{"formula": "LaCoGa₄", "sg": "Pmma, #51", "xc": "r²SCAN", "interband imaginary permittivity ε″ at 3 eV": 20, "interband imaginary permittivity ε″ at 5 eV": 9.9}
{"formula": "monoclinic Ga₂O₃", "case": "lithium–vacancy defect pair (LiGa–VO)", "xc": "r²SCAN", "metastable (-2/-1) defect level above the top of the valence band [eV]": 2.01}
{"formula": "FeNi2Zn", "sg": "I4/mmm", "xc": "r²SCAN", "volume magnetization μ0M [T]": 1.05, "spin polarization at the Fermi level [%]": 5}
{"formula": "Cs₄CdIn₂Cl₁₂", "sg": "R3̄m, #166", "xc": "HSE06", "calculated Eg^dir [eV]": 3.210}
{"formula": "YAlGe", "sg": "Cmcm, #63", "xc": "r²SCAN", "superconducting critical temperature Tc at μ* = 0.10 [K]": 0.00, "superconducting critical temperature Tc at μ* = 0.16 [K]": 0.00}
{"formula": "CaFe₆Al₆", "sg": "Immm, #71", "xc": "r²SCAN", "Bader partial charge averaged over Ca sites [e]": 1.27, "Bader partial charge averaged over Fe sites [e]": -1.13, "Bader partial charge averaged over Al sites [e]": 0.92}
{"formula": "CaPdBN", "sg": "P4/nmm, #129", "xc": "r²SCAN with spin–orbit coupling", "remark": "The undoped crystal's own electrons and holes change the coefficient by 10 μV/K or more up to 10²⁰ per cm³ at 300 K, up to 10²¹ at 600 K and up to 10²¹ at 900 K, and the second set's often at heavier doping and lower temperature too. Those values, of which some even have their sign reversed, hang on the overlap, and on giving electrons and holes the same relaxation time. r2SCAN can close a real gap. HSE06 gives these bands no gap", "intrinsic a-axis conductivity normalised by the relaxation time τ at room temperature [×10¹⁸ per Ω m s]": 82, "intrinsic a-axis conductivity normalised by the relaxation time τ at 600 K [×10¹⁸ per Ω m s]": 100, "intrinsic a-axis conductivity normalised by the relaxation time τ at 900 K [×10¹⁸ per Ω m s]": 130, "conductivity-to-relaxation-time ratio (undoped, c direction, 300 K) [×10¹⁸ per Ω m s]": 15, "conductivity-to-relaxation-time ratio (undoped, c direction, 600 K) [×10¹⁸ per Ω m s]": 18, "conductivity-to-relaxation-time ratio (undoped, c direction, 900 K) [×10¹⁸ per Ω m s]": 22}
{"formula": "FeSO₃", "sg": "R3̄, #148", "xc": "r²SCAN+U", "ratio of bulk modulus to shear modulus": 2.52, "longitudinal elastic wave velocity (vl) [km/s]": 5.65, "transverse elastic wave velocity vt [km/s]": 2.88, "average sound velocity [km/s]": 3.23, "ΘD [K]": 416, "theoretical minimum κL [W/m·K]": 1.2}
{"formula": "MgMn2O4", "sg": "Cm", "xc": "r²SCAN+U", "maximum sphere-projected spin moment [Bohr magnetons]": 3.94}
{"formula": "Mg2Hg2Se3Te", "sg": "R3m", "xc": "r²SCAN+SOC", "calculated band gap [eV]": 0.21}
{"formula": "RbPt₂O₃", "sg": "R3̄m, #166", "xc": "HSE06", "calculated band gap [eV]": 2.16}
{"formula": "NbPd₅Zn", "sg": "P4/mmm, #123", "xc": "r²SCAN", "volume-normalised absorption cross-section of a small spherical particle in water over 400–700 nm [μm²/μm³]": 7.5, "volume-normalised absorption cross-section of a small spherical particle in water over 700–1350 nm [μm²/μm³]": 2.2}
{"formula": "NiAs-type MgSe", "xc": "a hybrid's calculation of manganese's light (HSE06 ΔSCF on r²SCAN+U's structure, scaled to measurement)", "luminescence energy of divalent manganese [eV]": 1.88}
{"formula": "CaAgFeF₆", "sg": "P4₂nm, #102", "xc": "r²SCAN+U", "minimum iron–fluorine bond distance d_min [Å]": 1.94, "minimum calcium–fluorine bond distance d_min [Å]": 2.24, "minimum silver–fluorine bond distance d_min [Å]": 2.36}
{"formula": "KNa₄CuO₂Se", "sg": "P4/mmm, #123", "xc": "r²SCAN", "calculated Eg (direct) [eV]": 2.01}
{"formula": "MgV₆O₁₅", "sg": "Cm, #8", "xc": "r²SCAN+U", "bulk elastic modulus [GPa]": 76}